Calculated properties

1. A15 Nb₃Ga: LAK density of states within about 0.2 eV of the Fermi level 1.415 states/eV per atom
2. NiSn₂ [P3̄m1]: r2SCAN density of states within about 0.2 eV of the Fermi level 0.392 states/eV per atom, mean Fermi velocity 9.615 10⁵ m/s
3. ordered Ta₀.₅Nb₀.₅Ru [P4/mmm]: PBEsol density of states within about 0.2 eV of the Fermi level 0.874 states/eV per atom, mean Fermi velocity 3.960 10⁵ m/s, shear modulus (Hill average) 88.34 GPa, Young's modulus (Hill average) 237.6 GPa, elastic constant C11 422.9 GPa, elastic constant C12 151.4 GPa
4. kotulskite (PdTe), at 1 GPa: PBEsol density of states within about 0.2 eV of the Fermi level 0.468 states/eV per atom, mean Fermi velocity 6.030 10⁵ m/s, Drude plasma energy (along c) 6.847 eV, resistivity times mean free path, ρλ (mean over directions) 9.297 10⁻¹⁶ Ω m², resistivity times mean free path, ρλ (in the basal plane) 11.49 10⁻¹⁶ Ω m², resistivity times mean free path, ρλ (along c) 6.729 10⁻¹⁶ Ω m²
5. TiTaVAl₅ [P4/mmm]: r2SCAN density of states within about 0.2 eV of the Fermi level 0.375 states/eV per atom
6. TiVSiGe [Cmm2], using the TiNbSiGe cell parameters: r2SCAN density of states within about 0.2 eV of the Fermi level 0.651 states/eV per atom, mean Fermi velocity 3.204 10⁵ m/s, Drude plasma energy (mean over directions) 4.170 eV, resistivity times mean free path, ρλ (mean over directions) 11.67 10⁻¹⁶ Ω m²
7. TaTi₂C₃ [P3̄m1]: AM05 density of states within about 0.2 eV of the Fermi level 0.257 states/eV per atom
8. NbS₂, sheet: LDA density of states within about 0.2 eV of the Fermi level 0.646 states/eV per atom
9. Na [Im-3m]: optB88-vdW density of states within about 0.2 eV of the Fermi level 0.426 states/eV per atom, mean Fermi velocity 11.44 10⁵ m/s, shear modulus (Hill average) 4.29 GPa, Young's modulus (Hill average) 11.23 GPa, elastic constant C11 12.48 GPa, elastic constant C12 8.41 GPa; vs observed: shear modulus 2.53 GPa (bcc, 298 K), Young's modulus 6.8 GPa (bcc, 298 K), C11 7.69 GPa (bcc, single crystal, 299 K, adiabatic), C12 6.1 GPa (bcc, single crystal, 298 K)
10. B11 TiAu [P4/nmm]: rev-vdW-DF2 density of states within about 0.2 eV of the Fermi level 0.524 states/eV per atom, mean Fermi velocity 3.976 10⁵ m/s
11. CsCl-type RuAl: LDA density of states within about 0.2 eV of the Fermi level 0.753 states/eV per atom, mean Fermi velocity 5.826 10⁵ m/s, shear modulus (Hill average) 119.8 GPa, Young's modulus (Hill average) 307.1 GPa, elastic constant C11 360.0 GPa, elastic constant C12 171.1 GPa; vs observed: shear modulus 106 GPa (polycrystal, experimental column of Table 8), Young's modulus 271 GPa (polycrystal, experimental column of Table 8)
12. W [Im3̄m], +2% biaxial (111) strain at constant perpendicular cell length: PBEsol density of states within about 0.2 eV of the Fermi level 0.459 states/eV per atom, mean Fermi velocity 7.838 10⁵ m/s, Drude plasma energy (mean over directions) 7.398 eV, Drude plasma energy (in the basal plane) 7.353 eV, Drude plasma energy (along c) 7.486 eV, resistivity times mean free path, ρλ (mean over directions) 8.613 10⁻¹⁶ Ω m²; vs observed: W (Im-3m): product of resistivity and mean free path 10.1 10⁻¹⁶ Ω m² (film, by Fuchs' model, Fuchs-Sondheimer fit of resistivity against thickness); unstrained W (Im-3m): plasma energy 6.2 eV (295 K, Drude fit), plasma energy 6.41 eV (Drude fit by eye to infrared optical constants), plasma energy 6.4 eV